{"compound": "Ni3TeO6 (nickel orthotellurate)", "space_group": "R3", "system": "on the r2SCAN+U structure", "lab value": "optical gap 2.6 eV (roughly, the onset of strong interband transitions, at 4.2 and 300 K, from optical transmittance, on a single crystal)", "method": "r2SCAN0", "theoretical band gap [eV]": 4.63}
{"compound": "Br6HfNa2", "space_group": "C2/m", "method": "GAM", "theoretical band gap [eV]": 2.97}
{"compound": "CdLi2O4Ti", "space_group": "P2/c", "method": "HSEsol", "theoretical band gap [eV]": 4.55}
{"compound": "Cs6OTe2", "space_group": "Fm-3m", "method": "r2SCAN+D3(BJ)-ATM", "theoretical band gap [eV]": 2.20}
{"compound": "V2O3 (vanadium sesquioxide)", "space_group": "P-1", "lab value": "V2O3 (phase not stated): band gap 0.66 eV (70 K)", "method": "r2SCAN+U", "theoretical band gap [eV]": 1.17}
{"compound": "antifluorite magnesium germanide", "lab value": "band gap 0.57 eV (0 K, indirect)", "method": "r2SCANh", "theoretical band gap [eV]": 0.76}
{"compound": "CdCsO9P3", "space_group": "Pnma", "method": "r2SCAN", "theoretical band gap [eV]": 5.27}
{"compound": "As12Eu11Zn6", "space_group": "C2/m", "method": "r2SCAN+rVV10", "theoretical band gap [eV]": 0.00}
{"compound": "MnNiSe4", "space_group": "P2/m", "method": "r2SCAN+rVV10", "theoretical band gap [eV]": 0.00}
{"compound": "O2Pb2Se2Zr", "space_group": "I4/mmm", "system": "+3% uniaxial strain along [110], other dimensions held", "method": "DD-r2SCANH", "theoretical band gap [eV]": 1.98}
{"compound": "Al2GaHf2W", "space_group": "C2/m", "method": "HSE06", "theoretical band gap [eV]": 0.00}
{"compound": "AsK2Mg2P", "space_group": "P4mm", "system": "1 + 1 superlattice", "method": "GW (G₀W₀@HSE06)", "theoretical band gap [eV]": 2.67}
{"compound": "Cl5CsMgRb2", "space_group": "Immm", "system": "on the lattice of CsRb2MgBr5", "method": "PBEsol", "theoretical band gap [eV]": 4.20}
{"compound": "CoF8Mg2Zn", "space_group": "P-1", "method": "HSE06", "theoretical band gap [eV]": 5.27}
{"compound": "KLiS2Zn", "space_group": "I-4m2", "method": "HSE06", "theoretical band gap [eV]": 3.67}
{"compound": "CsCuS6", "space_group": "P-1", "lab value": "band gap 2.2 eV", "method": "PBE0", "theoretical band gap [eV]": 3.03}
{"compound": "C2H2BrN3", "space_group": "Pbca", "method": "HSE06", "theoretical band gap [eV]": 5.90}
{"compound": "Ag2CsKO4", "space_group": "C2", "method": "HSE06", "theoretical band gap [eV]": 2.86}
{"compound": "Cd2Hg2MgTe5", "space_group": "I-4m2", "method": "AM05", "theoretical band gap [eV]": 0.27}
{"compound": "LaPO4", "space_group": "I41/a", "lab value": "LaPO4 (P21/c): band gap 8.7 eV", "method": "HSE06", "theoretical band gap [eV]": 6.88}
{"compound": "Mo4SeTe7", "space_group": "Cm", "method": "TPSS", "theoretical band gap [eV]": 0.70}
{"compound": "F6MgRb2Zn", "space_group": "P4/mmm", "method": "HSE06", "theoretical band gap [eV]": 7.67}
{"compound": "OSc6", "space_group": "P-31m", "system": "-3.6% biaxial strain in the (0001) plane, other dimensions held", "method": "r2SCAN", "theoretical band gap [eV]": 0.00}
{"compound": "BaO3Sr2", "space_group": "Immm", "system": "Immm order", "method": "optPBE-vdW", "theoretical band gap [eV]": 2.58}